Calculated properties

As measured, unstrained MgO (Fm-3m) has a longitudinal speed of sound of 9.5 km/s (298 K) and a Debye temperature of 945 K (300 K, from elastic constants). As measured, unstrained MgO (rock salt, Fm-3m) has a transverse speed of sound of 6.014 km/s (300 K, Hill average of single-crystal constants, ultrasonic pulse).
Q: What does DFT (PBEsol) give for magnesium monoxide (-0.5% biaxial strain parallel to (001))?
A: The longitudinal speed of sound in a polycrystal is 9.607 km/s, the transverse speed of sound in a polycrystal is 5.953 km/s and the elastic Debye temperature is 929.1 K.

Q: What does HSE06 hybrid DFT give for tetragonal ZnGaAlSe4 [I-4, No. 82]?
A: The computed band gap is 2.80 eV.

Q: What does PET-MAD-S 1.6 (machine-learned potential) give for tetragonal GeSi2 [I-4m2, No. 119]?
A: The volume is 21.0 Å³/atom.

When Cs2AgNbSe4 (Fddd) is measured, the volume is 34.89 Å³/atom (diffraction).
Q: What does r2SCAN+rVV10 give for tetragonal Cs2AgNbSe4 [I-4, No. 82]?
A: The volume is 35.0 Å³/atom.